Simulation summary

formula & space group & case & functional & computed bandgap energy [eV] & lab value \\
\hline
Ag2HgSnTeS3 & Cm & - & DFT-HSE06 & 0.66 & - \\
NaGaIn$_2$I$_6$ & R-3, no. 148 & - & DFT (LDA) & 0.75 & - \\
V$_2$Ru$_3$Ir$_3$ & R-3m, no. 166 & applied [0001]–[11-20] shear of +3.6% & DFT-PBEsol & 0.00 & - \\
Li$_2$BaGeSe$_3$S & Cm, no. 8 & - & DFT-HSE06 & 2.45 & - \\
NbAuAl$_2$ & P4/mmm, no. 123 & - & DFT-r2SCAN & 0.00 & - \\
Rh$_3$Sn & Pm-3m, no. 221 & - & rev-vdW-DF2 & 0.00 & - \\
TeO3 & R-3c & -3% biaxial strain in the (0001) plane, other dimensions held & DFT (LDA) & 1.88 & unstrained TeO3 (VF3-type rhombohedral (phase I, beta-TeO3), R-3c): band gap 3.25 eV (powder) \\
NaTaSe2 & P-6m2 & - & DFT-HSE06 & 0.81 & - \\